UO2(SeO3) [P21/m] by HSE06+D3 -> calculated direct band gap 4.27 eV, density 6.36 g/cm3, ΔE vs. competing phases -54 meV/atom
Be5Se4I2 [P-4m2] by HSE06 hybrid DFT -> calculated direct band gap 3.16 eV
K2HgPdF6 [Fm-3m] by r2SCAN meta-GGA -> calculated direct band gap 1.13 eV
SrLuCuSe3 [Cmcm] by HSE06 hybrid DFT -> calculated direct band gap 2.17 eV
Sr2SiS4 [P21] by HSE06 hybrid DFT -> calculated direct band gap 4.14 eV; vs measured: Sr2SiS4 (monoclinic P21/m): band gap = 4.35 eV (powder, diffuse reflectance)
KCuZrS3 [Cmcm] by HSE06 hybrid DFT -> calculated direct band gap 1.52 eV; vs measured: optical gap = 1.4 eV (at an unstated temperature, by diffuse reflectance, on a powder)
Li3YI6 [C2] by HSE06 hybrid DFT -> calculated direct band gap 4.11 eV
wolframite-type ScTaO4 [P2/c] by HSE06 hybrid DFT -> calculated direct band gap 5.84 eV